Simulation summary

At the r²SCAN+rVV10 level, an InSb(100) [F-43m]/PbBrF(001) [P4/nmm] junction shows an interfacial work of separation of 0.20 J m⁻² and a minimum distance across the interface d_min of 3.32 Å.
According to r2SCAN, hexagonal Ca2NI (P63/mmc) has a bulk modulus B_0 of 56 GPa.
At the r2SCAN level, hexagonal K3Li2Ba3Al4O20B6F (P-62c) shows a B 2p orbital occupancy per atom of 1.1, an occupied B 2p band centre relative to the VBM of -4.14 eV, an O 2p orbital occupancy per atom of 5.1, an occupied O 2p band centre relative to the VBM of -2.46 eV, a F 2p orbital occupancy per atom of 5.9 and an occupied F 2p band centre relative to the VBM of -2.31 eV.
According to B3LYP, Rb4HgP2 (R-3m) (on the lattice of K4HgP2) has a computed E_gap of 2.04 eV.
According to r²SCAN+rVV10, cubic InPF6 (Pa-3) has a ρ of 3.79 g/cm³, a decomposition energy (negative if stable) of 39 meV per atom and an E_coh of 4.07 eV per atom.
At the r²SCAN+rVV10 level, monoclinic In4HgTe2Se (P2/m) shows a mean atomic volume of 27.6 Å^3/atom.
At the r²SCAN with HSE06 band edges level, N replacing S (N_S) in monoclinic Er3NdS6 (P21/m) (site 2e at 0.39 0.25 0.56, in the growth that favours it most) (remark: further charges may be stable) shows a defect formation enthalpy with the Fermi energy at midgap of 1.45 eV.
At the r2SCAN level, Sc31CrAg32 (Im-3m) shows a mean atomic volume of 19.8 Å^3/atom.
At the r²SCAN+rVV10 with HSE06 band edges level, Cd vacancy in CdSbP (C2) (site 2b at 0 0.31 0.5, in the growth that favours it most) (remark: further charges may be stable) shows a defect formation enthalpy with the Fermi energy at midgap of 1.45 eV.
At the r²SCAN+U shifted to the HSE06 gap level, triclinic AlCoCa2O5 (P1) shows a computed excess of the optical onset over the energy gap of 0.12 eV, a direct absorption onset at α = 10 μm⁻¹ of 2.33 eV, an α at 589 nm (direct transitions only) of 2.1 per μm and a limiting efficiency of a 0.5-micrometre-thick solar cell based on the direct absorption spectrum of 19.3 %.
At the r2SCAN level, orthorhombic PtNi (Pmma) shows a ΔE_f of -0.09 eV per atom. In experiments on PtNi (P4/mmm), the formation enthalpy is -19 kJ/mol (298 K, calorimetry).
According to Boltzmann equation in PET-MAD, on a structure that the potential relaxed and DFT didn't, RbAuSnTe3 (Ibam) (temperature: 300) has a κ_C/(κ_P + κ_C) at 300 K (phonon BTE, ML potential) of 41.85 %, a τ_4ph⁻¹/τ_tot⁻¹ for heat-carrying phonons at T = 300 K (machine-learned potential, Boltzmann equation) of 19.5 %, a phonon mean free path at 50% cumulative lattice thermal conductivity at 300 K (BTE, machine-learning potential) of 6.6 nm, a BTE-calculated a-axis lattice thermal conductivity κ_L at T = 300 K using a machine learning potential (MLP) of 0.22 W m⁻¹ K⁻¹, a κ_L along b at 300 K (BTE, MLIP) of 0.21 W m⁻¹ K⁻¹ and a phonon thermal conductivity along the c axis at 300 K from the BTE with an ML potential of 0.39 W m⁻¹ K⁻¹.